Computed values

Crystal & Symmetry & Case & measured & Theory & Remark & Result \\
\hline
B3 beryllium telluride & - & under +2.25% shear between [110] and [001] & - & PBEsol & - & E(ε) − E(0) 1.773 meV/atom; shear stress 1.144 GPa \\
BBaF$_{6}$In & P1 & - & - & r2SCAN & - & C$_{44}$ 15.8 GPa; C$_{55}$ 15.5 GPa; C$_{66}$ 15.9 GPa; C$_{14}$ 0.2 GPa; C$_{15}$ 1.3 GPa; C$_{16}$ -0.6 GPa \\
GdPtSb & F-43m & (110) surface, ending in GdPtSb over GdPtSb & - & r2SCAN & - & out-of-plane displacement of outer antimony atoms (positive away from the slab centre) 0.12 Å; out-of-plane displacement of outer gadolinium atoms (positive away from the slab centre) 0.00 Å; out-of-plane displacement of outer platinum atoms (positive away from the slab centre) -0.24 Å \\
andradite (Ca$_{3}$Fe$_{2}$O$_{12}$Si$_{3}$) & - & - & volume = 10.97 Å³/atom (293 K, diffraction) & revPBE+D3 & - & atomic volume 11 Å^3/atom \\
Ca3Fe2O6 & I4/mmm & - & - & r2SCAN+U & - & Pugh's ductility index (B/G) 2.40; longitudinal sound velocity v$_{L}$ 7.23 km/s; transverse elastic wave velocity v$_{t}$ 3.74 km/s; average sound velocity 4.19 km/s; Debye temperature θ$_{D}$ 537 K; glass limit of κ$_{lat}$ 1.5 W/m-K \\
ordered Sr$_{2}$Al$_{0.5}$Ga$_{1.5}$O$_{5}$ & Fmm2 & - & - & LDA & doubtful: it includes the strain energy of another functional's geometry & E$_{form}$ -2.8 eV per atom \\
BaSrPb2Sn2 & P2/m & - & - & r2SCAN & - & net magnetization 0.0 Bohr magnetons per atom \\
alpha-aluminum trifluoride & - & Ta interstitial (Ta$_\text{i}$) & - & r2SCAN with HSE06 band edges & - & E(0/−1) - E$_{VBM}$ 9.25 eV; E$_{CBM}$ - E(0/−1) 1.26 eV; E(−1/−2) - E$_{VBM}$ 9.38 eV; E$_{CBM}$ - E(−1/−2) 1.13 eV \\
ordered In$_{0.6}$Ga$_{0.4}$P$_{0.8}$As$_{0.2}$ & Imm2 & - & - & SevenNet-0 (machine-learned potential) & - & E$_{form}$ -0.3 eV per atom \\
strontium beryllium oxide (Sr$_{3}$Be$_{2}$O$_{5}$) & P2$_{1}$/c & electron transport & - & r2SCAN+SOC & - & maximum S²σ/τ at 300 K 2.9 ×10¹⁰ W/(m K² s); maximum S²σ/τ at 600 K 8.0 ×10¹⁰ W/(m K² s); maximum S²σ/τ at 900 K 15 ×10¹⁰ W/(m K² s) \\
HPaS$_{5}$Sr$_{2}$ & Cmc2$_{1}$ & - & - & r2SCAN+SOC & - & valence-band spin splitting Δ$_{v}$ 0.00 meV; spin-splitting parameter α of the valence band 0.09 eV Å; energy separation of the spin-split conduction bands 2 meV \\
BaLaS$_{6}$Sb$_{2}$ & P2$_{1}$/c & - & - & r2SCAN+rVV10 & - & absolute value of eQV_zz/h at the lanthanum nucleus 33.9 MHz; highest La NQR frequency 6.82 MHz \\